{"formula": "tetragonal ordered Sr0.5Ca0.5ZnF4", "sg": "I-4, no. 82", "case": "(112) surface plane, F-terminated, with F and F beneath, from the bulk band edges", "xc": "r²SCAN", "surface electron affinity [eV]": 3.07}
{"formula": "anti-ThCr2Si2-type BiLa2O2", "xc": "r²SCAN", "width of the clear window above the lowest plasmon [eV]": 0.62, "width of the hyperbolic range of photon energy [eV]": 1.66, "chroma C*": 29, "lightness L*": 45, "redness a*": 27, "yellowness b*": -11}
{"formula": "alpha-cristobalite SiO2", "sg": "P41212, no. 92", "xc": "GGA-PBEsol", "theoretical smallest direct gap [eV]": 5.551, "observed": "SiO2 (P42/mnm): optical gap = 8.75 eV (single crystal, 290 K, optical absorption threshold)"}
{"formula": "CaLa2SnO6", "sg": "R3", "xc": "r2SCAN shifted to the HSE06 gap", "onset of direct absorption at 1 per μm [eV]": 5.83, "theoretical onset above band gap [eV]": 0.29, "onset of direct absorption at 10 per μm [eV]": 6.11, "direct absorption at 589 nm [per μm]": 0.00, "efficiency of an ideal solar cell 0.5 μm thick by direct absorption [%]": 0.0}
{"formula": "orthorhombic ordered Ba0.5Sr0.5O2", "sg": "Cmmm, no. 65", "case": "+1% isotropic strain within the (100) plane", "xc": "GGA-PBEsol", "remark": "doubtful: two programs disagree under PBEsol", "static permittivity": 23.8}
{"formula": "Ba0.762Sr0.238TiO3", "sg": "Pm-3m, no. 221", "case": "randomly substituted solid solution", "xc": "r²SCAN", "remark": "The cell didn't keep the structure that is given, since the atoms of one kind of site moved 0.12 Å together, so its values are those of a distorted form", "mean lengths of the given structures bonds (Sr–O) [Å]": 2.80, "mean lengths of the given structures bonds (Ba–O) [Å]": 2.84}
{"formula": "monoclinic calcium platinum tin oxide Ca2PtSnO6", "sg": "P21/c, no. 14", "case": "O monovacancy, atomic position 4e: 0.14, 0.2, 0.45", "xc": "HSE", "transition level above valence band (+2/+1) [eV]": 0.25, "transition level below conduction band (+2/+1) [eV]": 2.50, "transition level above valence band (+1/0) [eV]": 1.14, "transition level below conduction band (+1/0) [eV]": 1.61, "transition level above valence band (0/-1) [eV]": 2.52, "transition level below conduction band (0/-1) [eV]": 0.24}
{"formula": "CdCl2-type NiI2", "sg": "R-3m", "xc": "optB86b-vdW", "energy of formation [eV/atom]": -0.12, "observed": "formation enthalpy = -90 kJ/mol, or -0.311 eV/atom (trigonal, 298 K)"}
{"formula": "rhombohedral TaAgO3", "sg": "R3c, no. 161", "case": "p-type carriers", "xc": "HSE06 with spin–orbit coupling", "Seebeck coefficient at 900 K (doping 1e+18 per cm³) [μV/K]": 896, "Seebeck coefficient at 900 K (doping 1e+19 per cm³) [μV/K]": 698, "Seebeck coefficient at 900 K (doping 1e+20 per cm³) [μV/K]": 500, "Seebeck coefficient at 900 K (doping 1e+21 per cm³) [μV/K]": 302}
{"formula": "rhombohedral Sc4RhAu2Zn intermetallic", "sg": "R-3m, no. 166", "xc": "r²SCAN", "electrons per atom (filled shells, Zn 3d)": 9.9, "band centre from the Fermi level (filled shells, Zn 3d) [eV]": -7.35}
{"formula": "orthorhombic Ba5Sr12Ca intermetallic", "sg": "Cmmm, no. 65", "xc": "r²SCAN", "electrons per atom (filled shells, Ba 5p)": 6.0, "band centre from the Fermi level (filled shells, Ba 5p) [eV]": -14.69}
{"formula": "tetragonal Zn3P2S8", "sg": "P-4n2, no. 118", "case": "Cl-for-S substitution, atomic position 8i: 0.03, 0.24, 0.37", "xc": "HSE", "transition level above valence band (+1/-1) [eV]": 1.78, "transition level below conduction band (+1/-1) [eV]": 1.67}
{"formula": "orthorhombic niobium vanadium nitride NbVN2", "sg": "Fdd2, no. 43", "xc": "r²SCAN", "energy of formation [eV/atom]": -1.33}
{"formula": "Au7Zn2Al2", "sg": "Imm2", "xc": "r²SCAN", "theoretical band gap with spin-orbit coupling [eV]": 0.00}
{"formula": "tetragonal rubidium platinum fluoride Rb2PtF4", "sg": "P4/mmm, no. 123", "xc": "r²SCAN", "electron mass (in the ab plane) [m_e]": 2.2}
{"formula": "bixbyite In2O3", "case": "oxygen divacancy", "xc": "r²SCAN", "transition level above valence band (+4/+2) [eV]": 0.72}
{"formula": "orthorhombic thallium aluminum chloride TlAlCl6", "sg": "P21212, no. 18", "xc": "r2SCAN+rVV10", "energy of formation [eV/atom]": -1.33}
{"formula": "rhombohedral calcium bismuth tin oxide CaBi2SnO6", "sg": "R3, no. 146", "case": "Ga-for-Sn substitution, sublattice concentration 1/4", "xc": "mBJ", "net spin moment of the cell [μB]": 1, "largest spin moment on one atom [μB]": 0.066}
{"formula": "hexagonal LaMg2 intermetallic", "sg": "P6/mmm, no. 191", "xc": "r²SCAN", "resistivity times mean free path along worst axis [×10⁻¹⁶ Ω m²]": 24.1}
{"formula": "orthorhombic Ti3GeN", "sg": "Cmcm, no. 63", "xc": "r²SCAN", "resistivity rise at 300 K [% per K]": 0.41, "resistivity at 77 K [μΩ cm]": 2.6, "resistivity of 8nm wire along best of three axes at 300 K [μΩ cm]": 23, "current weighted mean free path at 300 K [nm]": 5.7, "Drude lifetime at 300 K [fs]": 15, "electronic thermal conductivity by Wiedemann Franz at 300 K [W/(m K)]": 24}
{"formula": "rhombohedral strontium cadmium rhodium oxide Sr3CdRhO6", "sg": "R-3c, no. 167", "xc": "r²SCAN", "electrons per atom (filled shells, Cd 4d)": 9.9, "band centre from the valence band top (filled shells, Cd 4d) [eV]": -7.73, "electrons per atom (filled shells, Rh 4d)": 7.0, "band centre from the valence band top (filled shells, Rh 4d) [eV]": -3.38, "electrons per atom (filled shells, O 2p)": 5.2, "band centre from the valence band top (filled shells, O 2p) [eV]": -2.87}
{"formula": "hexagonal ThPtIn intermetallic", "sg": "P-62m, no. 189", "case": "(10-10) surface plane, In-terminated, with Pt beneath", "xc": "r²SCAN", "work function [eV]": 4.32}
{"formula": "Sr2LaSbO6", "sg": "P21/c", "xc": "r²SCAN", "quadrupole coupling size (La) [MHz]": 20.2, "highest NQR line (La) [MHz]": 4.16, "field gradient Vzz (Sb) [×10²¹ V/m²]": 1.28, "field gradient's asymmetry (Sb)": 0.91, "quadrupole coupling size (Sb) [MHz]": 16.8, "highest NQR line (Sb) [MHz]": 4.50}
{"formula": "K2FeO4", "sg": "Pnma", "xc": "r2SCAN+U", "energy of formation [eV/atom]": -1.40, "observed": "formation enthalpy = -1027 kJ/mol, or -1.521 eV/atom"}